Calculated properties

Mo4SSe3Te4 [Cm], at 2 GPa by rev-vdW-DF2 => calculated electronic band gap 0.38 eV
MnP-type palladium monogermanide by vdW-DF3-opt2 => cell length a 5.803 Å, length of lattice vector b 3.574 Å, cell length c 6.265 Å [lab value: a = 5.782, b = 3.481, c = 6.259 Å (on the paper's own axes)]
Bi5SnY8 [I-4] by r2SCAN+rVV10 => Fermi-level density of states g(EF) in the presence of SOC 0.41 per eV per atom
Au2Cd3 [R-3m] by PET-MAD-S 1.6 (machine-learned potential) (remark: doubtful: it relaxed to a cell whose proportions differ from the given one's by over 8%; without LO-TO splitting) => maximum zone-center phonon frequency (no LO-TO splitting) 155 cm^-1